DFT results

| crystal | symmetry | system | theory | remark | result | experimental value |
|---|---|---|---|---|---|---|
| TiVMo2O6 | R3 | - | HSE06 | - | largest magnitude of the magnetisation integrated over one V-centred atomic sphere 2.02 Bohr magnetons; largest magnitude of the magnetisation integrated over one Mo-centred atomic sphere 1.66 Bohr magnetons | - |
| FrTiTe2 | C2/c, monoclinic | - | r2SCAN+rVV10 | - | magnetisation μ_0M 0.069 T | - |
| SrScO | P2/m, monoclinic | - | r²SCAN | - | volume 27 A^3/atom | - |
| Mn3Sn2Al | Cmmm, orthorhombic | - | r2SCAN+rVV10 | not the ground state | volume 17 A^3/atom | - |
| baddeleyite-type NbON | P21/c | (11-1) surface, ending in O over N, from the bulk band edges | r²SCAN | - | surface electron affinity 4.7 eV | - |
| YCu2Al | P63/mmc, hexagonal | - | r²SCAN | - | EFG tensor eigenvalue V_zz for Al 3.20 ×10²¹ V/m²; (V_xx − V_yy)/V_zz at the Al site 0.00; magnitude of the Al quadrupole coupling constant 11.3 MHz; highest Al NQR frequency 3.40 MHz | - |
| LaPtGeO | P4/nmm, tetragonal | - | r²SCAN | - | elastic stiffness constant C11 165 GPa; elastic stiffness constant C12 58.1 GPa; elastic stiffness constant C13 69.7 GPa; elastic stiffness constant C33 98.8 GPa; elastic stiffness constant C44 37.8 GPa; elastic stiffness constant C66 19.9 GPa | - |
| Ta3CAs | Cmcm, orthorhombic | - | r²SCAN | - | avg. Bader charge (Ta) 1.19 e; avg. Bader charge (C) -2.06 e; avg. Bader charge (As) -1.52 e | - |
| a-Ti0.72Ta0.21Lu0.07O2.07 | - | - | r2SCAN+rVV10 | a learned potential made the glass | Cahill-Pohl minimum thermal conductivity at 300 K 1.0 W/(m·K); high-temperature limit of the Cahill-Pohl minimum thermal conductivity 1.2 W/(m·K); longitudinal wave velocity 5.35 km s⁻¹; shear wave speed 2.87 km s⁻¹ | - |
| LaPtAg | Pnma, orthorhombic | - | r²SCAN | - | interband part of Im ε(ω) at a photon energy of 3 eV 14; interband part of Im ε(ω) at a photon energy of 5 eV 7.8 | - |
| Pr5Ru3Al2 | I213, cubic | - | r²SCAN | - | formation energy from the elements -0.4 eV/atom | - |
| PdAl2 | I4/mmm, tetragonal | - | r²SCAN | - | ω_p 6.35 eV; RMS Fermi velocity 10.5 ×10⁵ m/s; λ × ρ_0 13.1 ×10⁻¹⁶ Ω m²; ω_p,min 3.78 eV; maximum plasma energy ħω_p 7.31 eV; ρλ along the most favorable axis 10.0 ×10⁻¹⁶ Ω m² | - |
| cubic Mn2O3 | - | - | LDA | - | largest on-site spin moment 3.450 Bohr magnetons | Mn2O3 (Pbca): ordered moment = 3.1 μB (for Mn, 2 K, neutron powder diffraction) |
| CaCdGe | P-62m | holes | HSE06+SOC | - | largest ratio of power factor to scattering time at 300 K 2.6 ×10¹⁰ W/(m K² s); largest ratio of power factor to scattering time at 600 K 9.0 ×10¹⁰ W/(m K² s); largest ratio of power factor to scattering time at 900 K 19 ×10¹⁰ W/(m K² s) | - |
| Li7W5O16 | Cm, monoclinic | - | r²SCAN | - | formation energy from the elements -2.3 eV/atom | - |
| ZnCrSF5 | P1 | - | r2SCAN+U | - | elastic stiffness constant C45 1.0 GPa; elastic stiffness constant C46 7.1 GPa; elastic stiffness constant C56 5.0 GPa | - |